When PtIn<sub>6</sub>Ga<sub>2</sub>O<sub>8</sub> (Fm-3m) is calculated with r2SCAN, harmonic, the edge wavenumber ratio ν<sub>high</sub>/ν<sub>low</sub> for the first gap in the r2SCAN lattice vibration spectrum (1 in the absence of a gap) is 1.1, the zero-point energy (r2SCAN) is 52.6 meV/atom and the r²SCAN-calculated S<sub>vib</sub> at 298 K is 413 J/(mol K).
We ran PET-OMAD-S (machine-learned potential) on NiP2 (P21/c) and found that its lowest zone-centre optic mode frequency (negative when imaginary) is 153.9 cm-1, its mean coefficient of linear thermal expansion at T = 300 K is 9.187 ×10⁻⁶ K⁻¹, its Grüneisen parameter at 300 K is 1.347, its heat capacity at constant pressure (300 K) is 63.84 J/(mol K) and its entropy at 298.15 K is 65.79 J/(mol K). Measurements on NiP2 (C2/c) find a standard entropy of 73.3 J/(mol K) (298 K). Measurements on NiP2 (cubic pyrite type, Pa-3) find a heat capacity of 66.96 J/(mol K) (ceramic, 303.64 K, calorimetry with 4He cooling).
When CoIr<sub>7</sub> (Fm-3m) is calculated with PBEsol+DMFT, the electronic specific heat coefficient is 35.392 mJ/(mol K²).
When C40 tantalum disilicide (TaSi2) (P6<sub>2</sub>22) is calculated with r2SCAN, harmonic, at constant volume, the C<sub>V</sub>(298 K) from r2SCAN harmonic phonons is 64.8 J/(mol K). Experiment gives it a heat capacity of 65.34 J/(mol K) (298.15 K).